First-principles data

compound, space group, case, functional, remark, result, expt.
V6O13, Fmmm, -, "PBEsol+DMFT at 600 K, paramagnetic", -, DMFT mass renormalization 1.8; DMFT-calculated electronic heat capacity coefficient per f.u. 63.6 mJ/(mol K²); largest single-axis instantaneous local moment from dynamical mean-field theory 1.54 μB; maximum single-axis long-lived local moment of the paramagnetic phase from DMFT 0.5 μB; DMFT spectral gap in the paramagnetic state 0.0 eV, "V6O13 (phase not stated): band gap 0.12 eV (100 K, insulating phase, approximate, angle-integrated photoemission gap, soft X-ray photoemission)"
layered CoLiO2, -, -, GGA-PBEsol, -, bulk modulus 161 GPa, bulk modulus 149.2 GPa
Rh16Hf6Si7, Fm-3m, -, r²SCAN, -, density 11.42 g cm⁻³; formation energy ΔE_cp relative to the most competing phases 24 meV atom⁻¹; crystal binding energy relative to isolated atoms 6.44 eV per atom; D(E_F) 0.53 per eV per atom, -
3C-SiC, -, 5 GPa, GW (G₀W₀@PBEsol), -, calculated band gap E_g 2.22 eV, "SiC (β (cubic, 3C), F-43m) at ambient pressure: band gap 2.3 eV"
MoN2, P63/mmc, temperature: 300, r²SCAN, -, "κ_L along the highest-κ direction at 300 K (r2SCAN, BTE) 137.94 W/(m·K); isotope-pure κ_ph at T = 300 K, averaged over directions (BTE, r2SCAN) 178.04 W/(m·K); four-phonon contribution to the total scattering rate of heat-carrying phonons at 300 K (BTE, r2SCAN) 1 %; phonon mean free path at 50% cumulative lattice thermal conductivity at 300 K (BTE, r2SCAN) 204.4 nm", -
ThAlSi2, P-3m1, -, r²SCAN, -, density 6.27 g cm⁻³; formation energy ΔE_cp relative to the most competing phases -4 meV atom⁻¹; crystal binding energy relative to isolated atoms 5.19 eV per atom; D(E_F) 0.42 per eV per atom, -
Rb3CsBr4, Pm-3m, -, PET-OMAD-S (machine-learned potential), -, bulk modulus 14 GPa, -
AgPN2, I-42d, -, r²SCAN, -, formation energy from the elements -0.17 eV per atom, -
half-Heusler RhHfSb, -, -, r²SCAN, -, density 10.89 g cm⁻³; crystal binding energy relative to isolated atoms 5.84 eV per atom, -
wurtzite AlN, P63mc, +2% biaxial strain in the (0001) plane, DFT-LDA, -, atomic volume 10.4 A^3/atom, unstrained AlN (P63mc): volume 10.43 Å³/atom (diffraction)
Sn6Cu8Li15, R-3m, -, r²SCAN, -, atomic volume 15.4 A^3/atom, -
Co3HfB2, P6/mmm, "wavelength: 633, thickness: 10", GGA-PBEsol, -, b* component in CIE L*a*b* color space 3; CIELAB chroma C*_ab 3; solar absorptance α_s (flat surface) 37 %; luminous transmittance in daylight (10 nm film) 22 %; hyperbolic bandwidth 0.00 eV; ΔR between polarizations at 633 nm 3 points, -
Sn2VS6, C2/m, "sheet, 1 layer thick", PBE+D3(BJ), -, energy of cleavage 0.39 J/m^2, -
WCoN2, R3m, -, r²SCAN, -, calculated minimum direct band gap 0.67 eV, -
Pt4Na3Ge4, I-43m, -, r²SCAN, -, net magnetization 0.00 μ_B/atom, -
Sr2AlSbO6, Fm-3m, -, GGA-PBE, doubtful, reciprocal of the direction-averaged inverse hole effective mass 0.968 m_e, -
PbRbI3, Cmcm, -, the RPA on the volume (on PBEsol's orbitals), -, RPA equilibrium volume 42.89 A^3/atom, -
InOsO4, P-421m, -, r²SCAN, -, largest altermagnetic splitting between spin-up and spin-down bands 0.34 eV; average altermagnetic spin splitting 0.064 eV; altermagnetic (AM) stabilisation energy ΔE = min(E_non-AM) − min(E_AM) 5.0 meV per magnetic atom, -
Na3Li3Sb2, P3m1, -, HSE06@PBE, -, calculated band gap E_g 1.51 eV, -
CuYSi, P63/mmc, -, GGA-PBE, -, atomic volume 18.7 A^3/atom, volume 18.49 Å³/atom (diffraction)
TaInSe2, P-6m2, "(11-20) surface, 5.1 Å film", GGA-PBEsol, -, surface formation energy 0.97 J/m^2, -
LaIn3, Pm-3m, -, r²SCAN, -, calculated band gap E_g 0.00 eV, "band gap 0 eV (AuCu3 type, a metal, no gap)"
AgSbN2F6, P-1, -, r²SCAN, -, formation energy from the elements -1.77 eV per atom, -
Bi2ReZr6, P-62m, -, r²SCAN, -, formation energy from the elements -0.36 eV per atom, -